## NaOH (Imm2)
r2SCAN+D3 results
volume: 9.5 Å³/atom
observed: NaOH (P21/m): volume = 10.98 Å³/atom (diffraction)

## CsCoO2 (Pna21), transition: Néel
r2SCAN+U fit to orders results
Curie-Weiss temperature by the fit to orders: -1197 K
magnon bandwidth by the fit to orders: 142 meV
magnon speed by the fit to orders: 45.4 km/s

## TiSi$_{7}$C$_{8}$ (P3m1), -1.5% biaxial strain in the (0001) plane
PET-OMat-S (machine-learned potential) results
energy relative to the unstrained cell: 8.120 meV/atom
mean in-plane stress, positive in tension: -8.225 GPa

## full-Heusler SnNi$_{2}$Tm
DFT (r2SCAN) results
density: 10.43 g/cm³
energy above competing phases: 55 meV/atom
states at Fermi level: 0.63 per eV per atom

## InAlF4 (P4/mmm)
the Bethe-Salpeter equation (on r2SCAN's bands) results
binding energy of the lowest singlet exciton by the Bethe-Salpeter equation: 0.887 eV
height of the first bright exciton above the lowest singlet: 0.000 meV
total oscillator strength of the first bright exciton: 8.08 per nm³
best-polarised oscillator strength of the first bright exciton: 12.1 per nm³
height of the lowest singlet exciton above the lowest triplet: 764.6 meV

## FeNi$_{3}$O$_{4}$ (C2/m)
r2SCAN+U results
net moment: 0.00 μB/atom

## NiAs-type MnSe
DFT (PBE) results
computed least direct gap: 0.42 eV
observed: MnSe (F-43m): band gap = 3.4 eV (film)

## Hf$_{4}$Sb$_{3}$ (I$\bar{4}$3d)
a learned potential, which relaxed it where DFT didn't results
volume, as a learned potential alone relaxes it: 21.99 Å³ per atom
formation energy, as a learned potential alone relaxes it: -0.610 eV per atom
energy above rivals, as a learned potential alone relaxes it: 55 meV per atom

## BiSbSe$_{2}$Te (P2/m), nanosheet, 1 layer
SevenNet-0+D3(BJ) (machine-learned potential) results
cleavage energy: 0.47 J/m2

## cubic perovskite CsCaF3 (Pm-3m), at 4 GPa
DFT (LDA) results
computed band gap: 7.61 eV

## CsMnO2 (C2/c)
r2SCAN+U results
density: 3.85 g/cm³

## In$_{3}$PAs$_{2}$ (Imm2), (100) face, 6.4 Å film
hybrid DFT (HSE06) results
surface electron affinity: 4.30 eV

## Ti$_{2}$N$_{2}$BrF (P2$_{1}$/m)
r2SCAN+rVV10 results
bulk modulus: 53 GPa

## B2 AgMg (Pm$\bar{3}$m)
DFT (LDA) results
bulk modulus: 88 GPa
observed: bulk modulus = 64.8 GPa (beta', single crystal, 350 K, from single-crystal elastic constants)

## alpha-Ti, -1.2% biaxial strain in the (0001) plane
DFT (PBEsol) results
phonon-limited resistivity at 300 K: 45.0 μΩ cm
observed: unstrained Ti (P63/mmc): resistivity = 42 μΩ cm (bulk)

## Mn$_{2}$MgAs$_{2}$ (P$\bar{3}$m1)
DFT (r2SCAN) results
density: 4.84 g/cm³
cohesive energy: 3.33 eV/atom